DFT results

At the r2SCAN + SOC level, conduction-band electrons in Au$_3$GeP$_7$ [P2$_1$/m] (remark: The undoped crystal's own electrons and holes change the coefficient by 10 μV/K or more up to 10²⁰ per cm³ at 300 K, up to 10²⁰ at 600 K and up to 10²¹ at 900 K, and the second set's often at heavier doping and lower temperature too. Those values, of which some even have their sign reversed, hang on the overlap, and on giving electrons and holes the same relaxation time. r2SCAN can close a real gap. HSE06 gives these bands no gap) shows a thermopower S with 1e+18 carriers/cm³ at room temperature of 10 uV/K, a thermopower S with 1e+19 carriers/cm³ at room temperature of 10 uV/K, a thermopower S with 1e+20 carriers/cm³ at room temperature of 1 uV/K and a thermopower S with 1e+21 carriers/cm³ at room temperature of -21 uV/K.
At the r²SCAN level, V$_4$C$_2$SbAs [P$\bar{6}$m2] shows a 3d-projected local density of states at the Fermi level per eV per vanadium atom of 0.66, a 2p-projected local density of states at the Fermi level per eV per carbon atom of 0.052, a 5s-projected local density of states at the Fermi level per eV per antimony atom of 0.027, a 5p-projected local density of states at the Fermi level per eV per antimony atom of 0.24, a 4s-projected local density of states at the Fermi level per eV per arsenic atom of 0.009 and a 4p-projected local density of states at the Fermi level per eV per arsenic atom of 0.11.
According to r2SCAN + SOC, hole carriers in pyroxene-type BiGaO$_3$ has a thermopower S with 1e+18 carriers/cm³ at 900 K of 776 uV/K, a thermopower S with 1e+19 carriers/cm³ at 900 K of 578 uV/K, a thermopower S with 1e+20 carriers/cm³ at 900 K of 381 uV/K and a thermopower S with 1e+21 carriers/cm³ at 900 K of 190 uV/K.
According to TASK, ZrSnSe4 [P21/m] has a directional harmonic mean hole mass ⟨1/m$_h$*⟩⁻¹ of 0.655 m_0.
According to r2SCAN + SOC, chalcopyrite zinc tin diarsenide has a valence-band spin-orbit splitting Δ$_{SO}$ of 0.31 eV, a spin splitting of the valence band of 0.00 meV, a magnitude of the conduction-band spin splitting of 0.00 meV and a conduction band spin splitting parameter α$_c$ of 0.18 eV Å.
At the LDA level, Ti2ZnBr4 [C2/m] (remark: doubtful: it includes the strain energy of another functional's geometry) shows a ΔH$_f$ of -1.09 eV atom⁻¹.
At the r²SCAN level, Ho$_2$Ni$_2$In [P4/mbm] shows an unscreened Drude plasma energy of 3.93 eV, a lowest unscreened intraband plasma energy over electric-field directions of 3.58 eV, a lowest bulk plasmon energy of 13.90 eV, a plasmonic FOM (−Re ε/Im ε) at 633 nm of 0.20, a solar-weighted absorptance of an optically thick sample of 38 % and a T$_{lum}$ (film thickness 10 nm) of 26 %.
Measurements on Ga1.5Al0.5O3 (alloy, monoclinic beta, C2/m) find a band gap of 5.15 eV (film, XPS energy loss onset). According to GW (G0W0 from r2SCAN), ordered Ga$_{1.5}$Al$_{0.5}$O$_3$ [P$\bar{1}$] has a theoretical electronic band gap of 5.54 eV.
At the r²SCAN level, a (01$\bar{1}$2)-oriented NiPtO$_2$ surface [R$\bar{3}$m] shows a WF of 5.22 eV.
At the r2SCAN+rVV10 level, Ag5SbTe6 [C2/m] shows a DOS at E$_F$ with SOC of 0.50 per eV per atom.
According to r2SCAN+U, Ga2CrPuO8 [Cmmm] has a nearest-neighbour Cr–O distance of 1.89 angstrom, a nearest-neighbour Ga–O distance of 1.97 angstrom and a nearest-neighbour Pu–O distance of 2.03 angstrom.
According to r²SCAN, HfTaW$_{14}$ [Cmmm] has a 5d-projected local density of states at the Fermi level per eV per hafnium atom of 0.24, a 5d-projected local density of states at the Fermi level per eV per tantalum atom of 0.24 and a 5d-projected local density of states at the Fermi level per eV per tungsten atom of 0.28.
According to HSE06, In3GaNAs3 [Amm2] has a lowest Γ-point phonon frequency excluding acoustic modes (imaginary reported as negative) of -123.7 cm^-1.
According to r2SCAN+rVV10, KNaPaTe$_3$ [P2$_1$/m] has an E above hull of 45 meV per atom, an atomization energy per atom of 3.92 eV atom⁻¹, a density of 5.34 g cm⁻³ and a heat of formation with spin-orbit effects included of -1.173 eV atom⁻¹.
Experiment gives unstrained BiO2 (C2/c) a volume of 13.98 Å³/atom (diffraction). According to PET-MAD-S 1.6 (machine-learned potential), bismuth tetroxide (BiO$_2$) [C2/c] (+3% [001] uniaxial strain) has a mean atomic volume of 14.6 Å3/atom.
According to r²SCAN, yttrium orthoborate (YBO$_3$) [P$\bar{1}$] has an electron effective mass m$_n$* (density of states) of 4.7 m_0, a conduction band effective density of states N$_c$ at room temperature of 2.5e+20 per cm³, a splitting between the lowest and second-lowest conduction bands of 0.18 eV, a m$_h$ of 2.5 m_0, a DOS effective mass m*$_{DOS}$ (holes) of 3.3 m_0 and a 300 K effective density of valence-band states N$_V$ of 1.5e+20 per cm³.
According to r²SCAN, Nb$_2$Ni$_2$Pd [P4/mbm] has a ΔH$_f$ of -0.23 eV atom⁻¹.
According to a hybrid's calculation of manganese's light (HSE06 ΔSCF on r2SCAN+U's structure, scaled to measurement), CaZnSiO$_4$ [Pnma] (ion: Mn2+) has an E$_{em}$(Mn²⁺) of 1.75 eV.
At the r²SCAN level, La$_8$RhIr$_3$Au$_3$ [R$\bar{3}$m] shows an electron occupation of the 5d subshell per lanthanum atom of 2.0, a centroid of the occupied La 5d PDOS (E$_F$ = 0) of -2.43 eV, an electron occupation of the 4f subshell per lanthanum atom of 0.2, a centroid of the occupied La 4f PDOS (E$_F$ = 0) of -2.30 eV, an electron occupation of the 4d subshell per rhodium atom of 8.4 and a centroid of the occupied Rh 4d PDOS (E$_F$ = 0) of -2.69 eV.
At the r2SCAN+rVV10 level, YInS3 [P21/m] shows a stiffness matrix element C$_{46}$ of 7.7 GPa.
At the r²SCAN level, Ca$_6$Ag$_2$In [Immm] (remark: metallic, and in good metals electrons carry most of the heat) shows a bulk-to-shear modulus ratio of 1.78, a longitudinal sound velocity of 3.83 km/s, a transverse wave speed c$_T$ of 2.17 km/s, a Debye sound velocity v$_D$ of 2.42 km/s, a Debye temperature of 228 K and a glass limit of κ$_{lat}$ of 0.46 W m-1 K-1.
At the r2SCAN+rVV10 shifted to the HSE06 gap level, MoP2O8 [P21212] shows a threshold energy for direct absorption of 1 per micrometer of 5.27 eV, a theoretical blueshift of the absorption onset from the bandgap of 0.06 eV, a threshold energy for direct absorption of 10 per micrometer of 5.78 eV, a coefficient of direct absorption for 589 nm light of 0.00 per μm and a maximum theoretical PV efficiency for a 0.5-micrometer-thick absorber (direct absorption only) of 0.0 %.
According to r2SCAN+D3(BJ)-ATM, MgY$_2$F$_8$ [C2/m] (+1.5% [010] uniaxial strain) has a lowest Γ-point phonon frequency excluding acoustic modes (imaginary reported as negative) of 115.2 cm^-1, an average high-frequency dielectric constant of 2.255 and a zero-frequency electronic refractive index (directional average) of 1.502.
According to r2SCAN+rVV10, Th$_3$Bi$_2$N$_2$ [C2/m] has an average Bader charge of Th of 2.10 e, an average Bader charge of Bi of -1.38 e and an average Bader charge of N of -1.77 e.